Calculated properties

| formula | space group | system | experimental value | functional | remark | result |
|---|---|---|---|---|---|---|
| TaRh3 | P63/mmc | - | - | PBEsol+DMFT | - | electronic heat capacity coefficient γ 6.728 mJ/(mol K²) |
| Ga2Rh3Mg3B | P-62m, no. 189 | - | - | r²SCAN | - | energy above hull 66 meV/atom; cohesive energy 4.22 eV/atom; states at Fermi level 0.30 per eV per atom; unenhanced Sommerfeld coefficient 6.39 mJ/(mol K²); density 6.97 g/cm³ |
| SnGa2Te | I-42d, no. 122 | - | - | r²SCAN+rVV10 | - | isochoric heat capacity (50 K) 41.2 J/(mol K); isochoric heat capacity (100 K) 72.0 J/(mol K); isochoric heat capacity (200 K) 90.8 J/(mol K); isochoric heat capacity (298 K) 95.6 J/(mol K); isochoric heat capacity (600 K) 98.8 J/(mol K); isochoric heat capacity (1000 K) 99.2 J/(mol K) |
| Zr6BeI12 | R-3, no. 148 | element: Be | - | a learned potential, harmonic, at constant volume, on a structure that the potential relaxed and DFT didn't | - | harmonic heat capacity at 298 K by a learned potential 446 J/(mol K) |
| Pu2BrCl4 | R-3m, no. 166 | - | - | r²SCAN+U | - | energy above hull 51 meV/atom; states at Fermi level 1.18 per eV per atom; unenhanced Sommerfeld coefficient 19.46 mJ/(mol K²); density 5.67 g/cm³; states at Fermi level with spin-orbit coupling 1.10 per eV per atom |
| Pt4Ir2W | C2/m, no. 12 | - | - | r²SCAN | - | energy above hull 62 meV/atom; cohesive energy 6.60 eV/atom; states at Fermi level 0.75 per eV per atom; unenhanced Sommerfeld coefficient 12.46 mJ/(mol K²); density 21.35 g/cm³; formation energy with spin-orbit coupling -0.164 eV/atom |
| CdPb2O2Cl2 | C2/m, no. 12 | - | - | r²SCAN+rVV10 | - | vibrational entropy (50 K) 45.5 J/(mol K); vibrational entropy (100 K) 106.4 J/(mol K); vibrational entropy (200 K) 194.6 J/(mol K); vibrational entropy (298 K) 255.5 J/(mol K); vibrational entropy (600 K) 371.0 J/(mol K); vibrational entropy (1000 K) 459.2 J/(mol K) |
| RhMgCaGe2 | I-4m2, no. 119 | - | - | r²SCAN | - | energy above hull 100 meV/atom; cohesive energy 3.99 eV/atom; states at Fermi level 0.59 per eV per atom; unenhanced Sommerfeld coefficient 6.90 mJ/(mol K²); density 5.46 g/cm³ |
| PdCuNa2K2S4 | Cm, no. 8 | - | - | PBEsol+DMFT | - | electronic heat capacity coefficient γ 7.45 mJ/(mol K²) |
| CaBi4Si3O13 | P63 | - | - | r²SCAN | - | isochoric heat capacity (50 K) 94 J/(mol K); isochoric heat capacity (100 K) 193 J/(mol K); isochoric heat capacity (200 K) 317 J/(mol K); isochoric heat capacity (298 K) 386 J/(mol K); isochoric heat capacity (600 K) 475 J/(mol K); isochoric heat capacity (1000 K) 504 J/(mol K) |
| ZnHgCa2S4 | I-42m, no. 121 | element: Zn | - | r²SCAN, harmonic | - | ratio of the lowest phonon gap's upper edge to its lower (1 if there is no gap) by r2SCAN 1.05; zero-point energy by r2SCAN 33.6 meV per atom; vibrational entropy at 298 K by r2SCAN 280.8 J/(mol K); mean frequency of Zn's vibrations by r2SCAN 136 cm⁻¹; mean force constant of Zn by r2SCAN 91 N/m; root-mean-square displacement of Zn along one axis at 0 K by r2SCAN 0.0516 Å |
| NiNbSe5 | Cmcm, no. 63 | - | - | r²SCAN+rVV10 | - | energy above hull 12 meV/atom; cohesive energy 4.19 eV/atom; states at Fermi level 0.22 per eV per atom; unenhanced Sommerfeld coefficient 3.71 mJ/(mol K²); density 6.08 g/cm³ |
| Sc4PSe2S | P2/m | - | - | r²SCAN | - | energy above hull 16 meV/atom; cohesive energy 5.36 eV/atom; states at Fermi level 0.45 per eV per atom; unenhanced Sommerfeld coefficient 8.48 mJ/(mol K²); density 4.31 g/cm³ |
| ThSbNSe2 | P4/nmm, no. 129 | - | - | r²SCAN+rVV10 | - | energy above hull 0.0 meV/atom; cohesive energy 5.13 eV/atom; states at Fermi level 0.005 per eV per atom; unenhanced Sommerfeld coefficient 0.055 mJ/(mol K²); density 7.32 g/cm³; formation energy with spin-orbit coupling -1.261 eV/atom |
| MgAuGa | Pnma | - | - | r²SCAN | - | energy above hull 0.0 meV/atom; cohesive energy 3.10 eV/atom; states at Fermi level 0.30 per eV per atom; unenhanced Sommerfeld coefficient 2.13 mJ/(mol K²); density 8.93 g/cm³; formation energy with spin-orbit coupling -0.466 eV/atom |
| SrPd2As2 | I4/mmm | - | Sommerfeld coefficient = 6.45 mJ/(mol K²) (at low temperatures, from the normal-state heat capacity, on a single crystal) | r²SCAN | - | energy above hull 106 meV/atom; cohesive energy 3.88 eV/atom; states at Fermi level 0.29 per eV per atom; unenhanced Sommerfeld coefficient 3.45 mJ/(mol K²); density 7.15 g/cm³ |
| calcite LuBO3 | - | - | linear thermal expansion coefficient = 11.69 10⁻⁶/K (along c, 293 K, high-temperature powder XRD) | r²SCAN | - | mean linear thermal expansion coefficient at 300 K 2.458 10⁻⁶/K; mean Grüneisen parameter at 300 K 0.476; heat capacity at constant pressure at 300 K 81.35 J/(mol K); entropy at 298.15 K 87.25 J/(mol K) |
| Zr2Hf | Cmcm, no. 63 | - | - | r²SCAN | - | energy above hull 38 meV/atom; cohesive energy 5.91 eV/atom; states at Fermi level 0.69 per eV per atom; unenhanced Sommerfeld coefficient 4.86 mJ/(mol K²); density 8.64 g/cm³; formation energy with spin-orbit coupling 0.006 eV/atom |
| Al2Cu2Ni3 | C2/m, no. 12 | - | - | r²SCAN | - | energy above hull 94 meV/atom; cohesive energy 4.46 eV/atom; states at Fermi level 0.49 per eV per atom; unenhanced Sommerfeld coefficient 8.05 mJ/(mol K²); density 7.32 g/cm³ |
| Hg4Pt | Im-3m, no. 229 | - | formation enthalpy = -9.1 kcal/mol | r²SCAN | - | energy above hull 0.0 meV/atom; cohesive energy 1.66 eV/atom; states at Fermi level 0.21 per eV per atom; unenhanced Sommerfeld coefficient 2.45 mJ/(mol K²); density 13.35 g/cm³; formation energy with spin-orbit coupling -0.174 eV/atom |
| BaAu6Zn | R-3m | - | - | r²SCAN | - | energy above hull 72 meV/atom; cohesive energy 3.36 eV/atom; states at Fermi level 0.27 per eV per atom; unenhanced Sommerfeld coefficient 5.04 mJ/(mol K²); density 12.78 g/cm³; formation energy with spin-orbit coupling -0.348 eV/atom |
| BiRh4Sc3 | R-3m, no. 166 | - | - | r²SCAN | - | energy above hull 41 meV/atom; cohesive energy 5.36 eV/atom; states at Fermi level 0.45 per eV per atom; unenhanced Sommerfeld coefficient 8.48 mJ/(mol K²); density 9.17 g/cm³; formation energy with spin-orbit coupling -0.817 eV/atom |
| NiBaSi | P4/nmm, no. 129 | - | - | PBEsol+DMFT | - | electronic heat capacity coefficient γ 4.794 mJ/(mol K²) |
| AlB2-type NbB2 | P6/mmm, no. 191 | biaxial ε∥ = +0.8%, (10-10) plane | unstrained NbB2 (P6/mmm): Sommerfeld coefficient = 2.361 mJ/(mol K²) | PBEsol+DMFT | - | electronic heat capacity coefficient γ 2.751 mJ/(mol K²) |
| MgCa2F6 | P42/mnm, no. 136 | - | - | r²SCAN | - | vibrational entropy (50 K) 14.4 J/(mol K); vibrational entropy (100 K) 54.0 J/(mol K); vibrational entropy (200 K) 142.2 J/(mol K); vibrational entropy (298 K) 213.3 J/(mol K); vibrational entropy (600 K) 357.3 J/(mol K); vibrational entropy (1000 K) 468.9 J/(mol K) |
| SrCuAlGe2 | I-4m2 | - | - | r²SCAN | - | energy above hull 60 meV/atom; cohesive energy 3.80 eV/atom; states at Fermi level 0.30 per eV per atom; unenhanced Sommerfeld coefficient 3.55 mJ/(mol K²); density 5.47 g/cm³ |
| Mg3MoPt12 | P4/mmm | - | - | r²SCAN | - | energy above hull 2 meV/atom; cohesive energy 5.49 eV/atom; states at Fermi level 0.80 per eV per atom; unenhanced Sommerfeld coefficient 30.1 mJ/(mol K²); density 17.17 g/cm³; formation energy with spin-orbit coupling -0.531 eV/atom |
| Ir3NiLa2P4 | P-4m2, no. 115 | - | - | r²SCAN | - | energy above hull 41 meV/atom; cohesive energy 5.84 eV/atom; states at Fermi level 0.48 per eV per atom; unenhanced Sommerfeld coefficient 11.2 mJ/(mol K²); density 10.2 g/cm³; formation energy with spin-orbit coupling -1.092 eV/atom |
| amorphous Mo49Si29Al22 | - | - | - | r²SCAN | a learned potential made the glass | states at Fermi level 0.52 per eV per atom; bare Sommerfeld coefficient 1.4 ×10⁻⁴ k_B/K per atom |
| Au2Ni | C2/m, no. 12 | under 16 GPa | - | PBEsol+DMFT | - | electronic heat capacity coefficient γ 8.175 mJ/(mol K²) |
| amorphous Si57H35C8 at 2.213 g/cm³ | - | - | - | r²SCAN+rVV10 | a learned potential made the glass; the alloy has partly unmixed | vibrational entropy at 300 K 1.80 k_B per atom; zero-point energy 139 meV/atom |
| Al7RhLa2 | P-4m2, no. 115 | - | - | r²SCAN | - | energy above hull 97 meV/atom; cohesive energy 4.39 eV/atom; states at Fermi level 0.34 per eV per atom; unenhanced Sommerfeld coefficient 8.1 mJ/(mol K²); density 4.63 g/cm³ |